Task: estimate the DFT (r2SCAN) result for Ca2PtIrN2 [Pmmm].
Answer: N(EF) with SOC 0.28 per eV per atom and cohesive energy with SOC 5.01 eV atom⁻¹

Task: estimate the DFT (r2SCAN) result for MgRh2B [#51].
Answer: resistivity × MFP, worst axis 16.1 ×10⁻¹⁶ Ω m²

Q: What does hybrid DFT (HSE06) give for ZnPtTeO6 [#102]?
A: The net magnetic moment μ is 0.0 Bohr magnetons per atom.

Task: estimate the r²SCAN+U+rVV10 result for NH4Ni(HCO2)Cl2 [#15].
Answer: second-order elastic constant C46 -2.3 GPa

Task: estimate the DFT (r2SCAN) result for Ba2In2Ge2As [C2/m].
Answer: mean atomic volume 31 Å³/atom

Q: What does DFT (r2SCAN) give for Nb3Co2Si [Fd-3m]?
A: The formation energy per atom is -0.3 eV atom⁻¹.

Q: What does DFT (r2SCAN) give for Ti2Pd3Au6 [#12]?
A: The Im ε_inter at ħω = 3 eV is 22 and the Im ε_inter at ħω = 5 eV is 6.6.

Q: What does DFT (r2SCAN) give for Tm3Pt2Ga9 [#71]?
A: The N(EF) with SOC is 0.27 per eV per atom.

Q: What does DFT (r2SCAN) give for Sr2NiSbN [P4/mmm]?
A: The electric field gradient Vzz at Sr is 6.95 ×10²¹ V/m², the electric field gradient asymmetry η at the strontium nucleus is 0.31, the magnitude of CQ(Sr) is 51.2 MHz, the highest nuclear quadrupole resonance frequency of strontium is 8.47 MHz, the electric field gradient Vzz at Ni is -1.35 ×10²¹ V/m² and the electric field gradient asymmetry η at the nickel nucleus is 0.00.

Q: What does PBE0 give for 2H-WSe2 [#194]?
A: The calculated energy gap is 2.6 eV.
When WSe2 (P63/mmc) is measured, the band gap is 1.2 eV (2H).

Q: What does DFT (r2SCAN) give for MgPaUO6 [P-31c]?
A: The number of electrons in occupied 5f states per U atom is 2.6, the U 5f-band center vs. VBM (occupied states) is -2.09 eV, the number of electrons in occupied 2p states per O atom is 4.7 and the O 2p-band center vs. VBM (occupied states) is -3.74 eV.

Task: estimate the DFT (r2SCAN) result for CaYAg6 [#200].
Answer: Im ε_inter at ħω = 3 eV 9.6 and Im ε_inter at ħω = 5 eV 3.4